Simulation summary

r2SCAN+rVV10 predicts that tetragonal AgIn$_3$As$_2$Te$_2$ (P$\bar{4}$m2, no. 115) has an interband imaginary permittivity ε″ at 0.5 eV of 2.1, an interband imaginary permittivity ε″ at 0.75 eV of 2.3, an interband imaginary permittivity ε″ at 1 eV of 2.5, an interband imaginary permittivity ε″ at 1.25 eV of 3.3, an interband imaginary permittivity ε″ at 1.5 eV of 3.4 and an interband imaginary permittivity ε″ at 2 eV of 6.1. HSE06 predicts that cubic WRu$_2$Cu (Fm$\bar{3}$m, no. 225) has a lowest ω$_{opt}$(Γ) (< 0 if imaginary) of 135.5 1/cm. PET-OMat-S (machine-learned potential) predicts that rhombohedral Ge$_5$SSe$_2$Te$_2$ (R3m, no. 160) (+2% biaxial strain in the (0001) plane) has a lowest ω$_{opt}$(Γ) (< 0 if imaginary) of 28.13 1/cm. r2SCAN+rVV10 gives monoclinic HfTe$_3$(001) deposited on cubic ScAl$_3$(100) a separation work of 1.01 J m⁻², a shortest interatomic distance across the interface of 2.98 angstrom and a ΔΦ (film relative to the substrate) of 1.03 eV. r²SCAN predicts that the (110) surface plane of tetragonal Ti$_3$Pd$_4$ (I4/mmm, no. 139) has a workfunction of 4.33 eV. r2SCAN+rVV10 predicts that monoclinic InPuSn$_2$Br$_8$ (P2/m, no. 10) has an E above hull of 73 meV atom⁻¹, an atomisation energy per atom of 3.21 eV atom⁻¹, a ρ$_{calc}$ of 4.79 g/cc and a DFT+SOC formation energy of -1.100 eV atom⁻¹. TPSSh predicts that triclinic LaGd$_2$Al$_3$Te$_6$ (P1, no. 1) (remark: doubtful: it includes the strain energy of another functional's geometry) has an energy of mixing ΔE$_{mix}$ (reference states: LaAlTe$_2$ and GdAlTe$_2$, both in space group Pm) of 3.627 meV atom⁻¹. r2SCAN+rVV10 predicts that non-crystalline ZnO–In$_2$O$_3$–Ga$_2$O$_3$ (78.8 mol% ZnO, 18.2 mol% In$_2$O$_3$, 3 mol% Ga$_2$O$_3$) (remark: a learned potential made the glass) has a high-frequency relative permittivity (ε$_∞$) of 4.39 and a static dielectric constant ε$_0$ of 14.1. r2SCAN+rVV10 gives Pm-3m MgAg(111) on Fd-3m Ti2C(111) a separation work of 2.92 J m⁻², a shortest interatomic distance across the interface of 2.68 angstrom and a ΔΦ (film relative to the substrate) of -0.87 eV. PBEsol gives tetragonal CaLaYAg (P4mm, no. 99) a lowest ω$_{opt}$(Γ) (< 0 if imaginary) of 68.09 1/cm, an ab-plane electron-phonon resistivity at 300 K of 71.41 μΩ cm, a phonon resistivity ρ$_{ph}$ parallel to c at T = 300 K of 186.1 μΩ cm, a λ$_e$-ph of 0.552 and an electron mean free path λ (300 K) of 2.532 nm. r²SCAN predicts that tetragonal La$_2$Ir$_4$SnSb$_3$ (P$\bar{4}$m2, no. 115) has a reflectivity (450 nm) of 41 %, a reflectivity (550 nm) of 43 %, a reflectivity (633 nm) of 43 % and a reflectivity (650 nm) of 44 %. MACE-MPA-0 (machine-learned potential) predicts that NaSbSe2 (R-3m) has a lowest ω$_{opt}$(Γ) (< 0 if imaginary) of 62.91 1/cm. HSE06 predicts that orthorhombic TbMnO$_3$ (terbium manganite) (Pnma, no. 62) (remark: 4f levels left out) has a calculated direct band gap of 2.90 eV. Experimentally, TbMnO3 (Pnma) has a smallest direct gap of 1.7 eV (single crystal, 295 K, ellipsometry). r2SCAN+rVV10 gives P63mc Ru7B3(0001) on R-3m Bi2Se3(0001) (remark: this method failed a lab check: work of separation) a separation work of 2.20 J m⁻². LDA predicts that CrN (I4/mmm) has an average DOS within approximately ±0.4 eV of the Fermi level of 0.878 states/eV per atom and a maximum local spin moment of 1.767 Bohr magnetons. When CrN (NaCl type) is measured, the ordered moment is 2.4 μB (for Cr, low temperature, neutron diffraction). r2SCAN+rVV10 predicts that tetragonal Cs$_2$CeS$_2$Cl$_2$ (I4/mmm, no. 139) has an occupation n_5p per Cs atom of 6.0, a centre of gravity of the occupied Cs 5p states with respect to the top of the valence band of -7.88 eV, an occupation n_5d per Ce atom of 2.1, an occupation n_4f per Ce atom of 1.0, a centre of gravity of the occupied Ce 4f states with respect to the top of the valence band of -1.40 eV and an occupation n_3p per S atom of 4.6. r2SCAN+rVV10 predicts that trigonal TaNb$_2$Te$_4$S$_2$ (P3m1, no. 156) has a ρ$_{calc}$ of 6.86 g/cc. r²SCAN gives monoclinic Ag$_2$HgF$_5$ (C2/c, no. 15) a silver 4d density of states at the Fermi energy per eV per silver atom of 0.29, a mercury 5d density of states at the Fermi energy per eV per mercury atom of 0.003 and a fluorine 2p density of states at the Fermi energy per eV per fluorine atom of 0.053. r²SCAN predicts that a La atom occupying an Al lattice site neighboring a Ti atom occupying an Al lattice site in α-aluminum(III) oxide has a complex binding energy for La$_{Al}$ (q = +2) + Ti$_{Al}$ (q = +1) -> (La$_{Al}$-Ti$_{Al}$) (q = +3) (isolated defects minus complex) of -0.40 eV, a complex binding energy for La$_{Al}$ (q = +1) + Ti$_{Al}$ (q = +1) -> (La$_{Al}$-Ti$_{Al}$) (q = +2) (isolated defects minus complex) of -0.04 eV, a complex binding energy for La$_{Al}$ (q = 0) + Ti$_{Al}$ (q = +1) -> (La$_{Al}$-Ti$_{Al}$) (q = +1) (isolated defects minus complex) of 0.34 eV, a complex binding energy for La$_{Al}$ (q = 0) + Ti$_{Al}$ (q = 0) -> (La$_{Al}$-Ti$_{Al}$) (q = 0) (isolated defects minus complex) of 0.15 eV and a complex binding energy for La$_{Al}$ (q = 0) + Ti$_{Al}$ (q = -1) -> (La$_{Al}$-Ti$_{Al}$) (q = -1) (isolated defects minus complex) of 0.34 eV. GW (G0W0 from r2SCAN) predicts that orthorhombic Ge$_2$TeSe (Pmc2$_1$, no. 26) has a calculated direct band gap of 0.46 eV, a Z(VBM) of 0.76, a quasiparticle renormalization factor Z at the CBM of 0.77, a calculated SOC-corrected band gap of 0.33 eV and a calculated spin-orbit-corrected direct band-gap energy of 0.44 eV. r2SCAN+U gives rhombohedral Ni$_2$CrTi$_3$(PO$_4$)$_6$ (R3, no. 146) a K$_0$ of 146 GPa. r2SCAN+U predicts that Cu2ZnMn(AsO4)2 (C2/m) has a V/N of 11.4 Å3/atom. r²SCAN predicts that hexagonal YNiPt (P$\bar{6}$2m, no. 189) has an interband imaginary permittivity ε″ at 3 eV of 13 and an interband imaginary permittivity ε″ at 5 eV of 7.4. r²SCAN gives rhombohedral Na$_4$Np$_3$PuS$_8$ (R$\bar{3}$m, no. 166) an electron eff. mass (ab plane) of 3.8 m_0. r²SCAN predicts that monoclinic Fe$_2$SnGe (P2$_1$, no. 4) has a calculated electronic band gap of 0.00 eV. PET-OMAD-S (machine-learned potential) predicts that trigonal In$_2$Al$_4$P$_5$Sb (P3m1, no. 156) has a V/N of 23.3 Å3/atom. r2SCAN with HSE06 band edges predicts that the ReSi–Si(110) interface, with interfacial Sc (remark: this method failed its lab check) has an n-SBH of 0.60 eV and a p-SBH of 0.51 eV. LDA gives tetragonal Ir$_2$PdSi$_2$ (P4/mbm, no. 127) (remark: doubtful: it includes the strain energy of another functional's geometry) a formation energy from the elements of -0.58 eV atom⁻¹. PBEsol predicts that orthorhombic SnAl$_2$O$_4$ (Cmcm, no. 63) has a V/N of 10.5 Å3/atom. HSE06 predicts that tetragonal SrGa$_2$Te$_4$ (I4/m, no. 87) has a calculated electronic band gap of 1.04 eV. In experiments on SrGa2Te4 (I4/mcm), the band gap is 0.93 eV (powder, 295 K, diffuse reflectance). r2SCAN+U predicts that triclinic Cr$_2$Ti$_7$O$_{17}$ (P$\bar{1}$, no. 2) has a C44 of 101 GPa, a C55 of 140 GPa, a C66 of 130 GPa, a C14 of -17.2 GPa, a C15 of 27.6 GPa and a C16 of 42.0 GPa. r2SCAN+SOC gives holes in matlockite (lead chloride fluoride) a thermoelectric power at 900 K and a carrier density of 1e+18 cm⁻³ of 816 uV/K, a thermoelectric power at 900 K and a carrier density of 1e+19 cm⁻³ of 618 uV/K, a thermoelectric power at 900 K and a carrier density of 1e+20 cm⁻³ of 419 uV/K and a thermoelectric power at 900 K and a carrier density of 1e+21 cm⁻³ of 225 uV/K.